Calculated properties

We ran r²SCAN on SmFe4B (P6/mmm) and found that its ΔH_f is -0.12 eV/atom.
When MgMnScS4 (C2/c) is calculated with r²SCAN, the first-order pressure coefficient of the electronic gap is -30.4 meV/GPa, the theoretical volumetric deformation potential of the energy gap is 2.18 eV, the theoretical volume deformation potential of the minimum direct band gap is 2.00 eV, the d ln μ/d ln V of the magnetic moment μ is 0.35 and the inverse volume compressibility is 71.9 GPa.
We ran HSE06 on interstitial Hf (Hf_i) diffusion in zincblende boron nitride (4+ charge state) (remark: r2SCAN's value in the smaller cell, where this and the later corrections are taken, differs from the larger cell's by 0.25 eV; this method missed its lab check) and found that its migration barrier in all three dimensions is 4.29 eV.
When monoclinic indium germanate is calculated with r²SCAN, the elastic constant C44 is 70.5 GPa, the elastic constant C55 is 59.7 GPa, the elastic constant C66 is 50.4 GPa, the elastic constant C15 is 13.1 GPa, the elastic constant C25 is 24.9 GPa and the elastic constant C35 is 6.4 GPa.
When a (100) slab of La3Si3Cl2 (C2/m) (Cl termination above Cl) is calculated with r²SCAN+rVV10, the vacuum work function is 3.87 eV.
When Y2Cu4InGa3 (P-4m2) is calculated with r²SCAN, the d_NN(Cu–Ga) is 2.35 Å, the d_NN(Cu–In) is 2.56 Å and the d_NN(Y–Ga) is 3.15 Å.
We ran PBEsol+DMFT at 600 K with a fixed double counting, paramagnetic on Sc12Co6Al (Im-3) and found that its DMFT spectral gap in the paramagnetic state is 0.0 eV, its m*/m_band (DMFT) is 1.13, its DMFT Sommerfeld coefficient C_el/T per formula unit is 45.6 mJ/(mol K²), its largest equal-time local moment along one axis in DMFT is 1.40 μ_B and its largest long-lived local moment of the paramagnet along a single axis from dynamical mean-field theory is 0.12 μ_B.
When niobium tin carbide MAX phase is calculated with revPBE+D3, the single-crystal elastic constant C33 is 298 GPa, the single-crystal elastic constant C44 is 122 GPa and the single-crystal elastic constant C66 is 89.8 GPa.
We ran r²SCAN+U on Ca2VWO6 (I4/m) and found that its E_hull is 37 meV per atom and its mass density is 5.87 g/cc.
When VW (Fd-3m) is calculated with HSE06, the theoretical energy band gap is 0.00 eV.
When KSrMnRuO6 (F-43m) is calculated with r²SCAN, by a search for non-collinear orders, the net magnetic moment (non-collinear calculation) is 0.07 μB per formula unit.
We ran r²SCAN on TiNbCu2Ge4 (P4mm) (remark: metallic, and in good metals electrons carry most of the heat) and found that its bulk-to-shear modulus ratio is 1.58, its speed of sound (longitudinal) is 5.78 km/s, its shear wave velocity is 3.38 km/s, its average sound speed v_avg is 3.75 km/s, its Debye temperature θ_D is 453 K and its minimum lattice thermal conductivity κ_min is 1.1 W/mK.
When a film of cubic Ar (100) on monoclinic La2Si2O7 (011) is calculated with r²SCAN+rVV10, the ideal work of separation is 0.163 J/m2, the shortest distance across the interface is 3.26 Å and the interfacial dipole shift is 0.0954 eV.
When skutterudite LaRu4Sb12 is calculated with r²SCAN, the elastic constant C11 is 208 GPa, the elastic constant C12 is 51.9 GPa and the elastic constant C44 is 45.4 GPa. As measured, LaRu4Sb12 (Im-3) has a C11 of 167.6 GPa (single crystal, 77 K, ultrasound).
We ran r²SCAN+rVV10 on a-Si0.52Li0.23B0.16La0.09O1.53 (remark: a learned potential made the glass; this method failed its lab check; its conductivities tend to be low) and found that its thermal conductivity (Allen-Feldman, 600 K) is 0.922 W/mK.
When Ta5W4Al (P4/mmm) is calculated with r²SCAN, the G is 84.0 GPa, the modulus of elasticity in tension is 225 GPa, the ν is 0.34, the mass density is 16.5 g/cc, the inverse volume compressibility is 233 GPa and the elastic anisotropy index Aᵁ is 0.07.